DFT results

LaGe3 in Cmcm by DFT (r2SCAN) => unscreened free-carrier plasma energy ħω_p 5.02 eV, minimum principal-axis bare plasma energy ħω_p,min 1.87 eV, position of the lowest plasmon resonance 14.64 eV, plasmonic quality factor −ε1/ε2 at 633 nm 0.28, solar-weighted absorptance of an optically thick sample 38 %
Al5Ni in P4/mmm by DFT (PBEsol) (remark: without LO-TO splitting) => highest optical phonon frequency at Γ 317 cm-1
LaMnRuGe2 in I-4m2 by DFT (r2SCAN) => C11 188 GPa, C12 75.2 GPa, C13 77.1 GPa, C33 148 GPa, C44 79.1 GPa, C66 74.6 GPa
tetragonal silicon disulfide, at 1.5 GPa by DFT (PBEsol) => hole effective mass (harmonic mean over directions) 0.943 m0
Au2InSr2 in C2/c by DFT (r2SCAN) => colour parameter L* 84, colour parameter a* 2, b* (CIELAB color) 5, C*ab 5
BaH6IrNa in F-43m by DFT (r2SCAN) (remark: signs depend on the cell's orientation) => piezoelectric stress coefficient e14 -0.50 C/m2
AlB3N3P in P-6m2 by r²SCAN-L => median of the energy distribution of optical transitions 5.185 eV
C13H14ClN3O3 in P-1 by r²SCAN+rVV10 => shortest H–O bond length 0.97 Å, shortest H–N bond length 1.03 Å, shortest C–H bond length 1.08 Å, shortest C–O bond length 1.23 Å, shortest C–N bond length 1.29 Å, NN C–C separation 1.38 Å
SeSnTe in C2/m, 300 K by r²SCAN+rVV10 => force from third-order IFCs as % of that from second-order IFCs at classical thermal displacements 21, % of heat-carrying phonon scattering from 4ph processes 6, 100 × κC/(κP + κC) 3
Mn2Pt9Ag in P4/mmm by DFT (r2SCAN) => zz component of the Mn electric-field-gradient tensor in its principal axis system -0.34 ×10²¹ V/m², Mn quadrupolar asymmetry parameter ηQ 0.00, absolute value of the nuclear quadrupole coupling constant of manganese 2.72 MHz, highest ν_NQR(Mn) 0.816 MHz, zz component of the Ag electric-field-gradient tensor in its principal axis system 1.18 ×10²¹ V/m², Ag quadrupolar asymmetry parameter ηQ 0.00
barium cobalt orthosilicate (BaCoSiO4) in P63 by hybrid DFT (HSE06) => calculated minimum direct band gap 4.46 eV
As2CaSrZn in Cmc21 by DFT (r2SCAN) => implicit (volume expansion) part of the temperature derivative of the energy gap at 300 K 0.07 meV/K, ΔEg from zero-point lattice expansion 8 meV, thermal expansion contribution to the band gap renormalization at 300 K (including zero-point expansion) 26 meV
LiMg4V3O12 in I-42d by DFT (r2SCAN) => C11 212 GPa, C12 101 GPa, C13 78.4 GPa, C33 139 GPa, C44 56.7 GPa, C66 66.4 GPa
B4O8Te in C2/c by r²SCAN shifted to the HSE06 gap => photon energy at which the direct absorption coefficient reaches 1 μm⁻¹ 5.69 eV, calculated excess of the optical onset over the energy gap 0.14 eV, photon energy at which the direct absorption coefficient reaches 10 μm⁻¹ 5.84 eV, optical absorption coefficient for vertical transitions at a wavelength of 589 nm 0.00 per μm, limiting efficiency of a 0.5-micrometre-thick solar cell based on the direct absorption spectrum 0.0 %
B8Mn3W in Fmmm by r²SCAN+rVV10 => net magnetization 0.82 μB per atom
MgCd3O4 in P-43m, N on O's site, in the growth that favours it most by r²SCAN with HSE06 band edges => E_f(q = +2, EF = E_VBM) 1.80 eV, E_f(q = +1, EF = E_VBM) 2.44 eV, E_f(q = 0, EF = E_VBM) 3.38 eV, E_f(q = -1, EF = E_VBM) 5.20 eV
Y3Ni2Ir7 in R-3m by DFT (r2SCAN) => bulk resistivity times mean free path along the axis where the product is largest 17.6 ×10⁻¹⁶ Ω m²
Mo0.75W0.25Se2/SnS van der Waals heterostructure by r²SCAN+rVV10 with HSE06 band edges => conduction band discontinuity ΔEc (positive if higher in Mo0.75W0.25Se2) -0.749 eV
AsBeNi in F-43m by DFT (r2SCAN) => bulk modulus B 146 GPa
AgBa2Cu in R3m by DFT (PBEsol) => frequency of the lowest Γ-point optical mode (negative values denote imaginary frequencies) 48.45 cm-1, ρab (phonon-limited, 300 K) 23.47 micro-ohm cm, e-ph resistivity at 300 K (I ∥ c) 31.46 micro-ohm cm, λe-ph 0.185, electronic mean free path at T = 300 K 13.93 nm
Ag4Ba2Sn5 in Immm by DFT (r2SCAN) => unscreened free-carrier plasma energy ħω_p 4.12 eV, minimum principal-axis bare plasma energy ħω_p,min 3.01 eV, position of the lowest plasmon resonance 10.95 eV, plasmonic quality factor −ε1/ε2 at 633 nm 0.37, solar-weighted absorptance of an optically thick sample 35 %, T_lum (film thickness 10 nm) 27 %
C4H3N3 in Pc by r²SCAN+rVV10 => average volume per atom 10.2 Å³/atom [lab value: volume 10.74 Å³/atom (158 K, diffraction)]
FrCmTe2 in R-3m by hybrid DFT (HSE06) => calculated minimum direct band gap 2.05 eV, calculated band gap including spin-orbit coupling 1.70 eV
Al6MgSc5 in Immm by DFT (r2SCAN) => colour parameter L* 81, colour parameter a* 0.00, b* (CIELAB color) 1, C*ab 1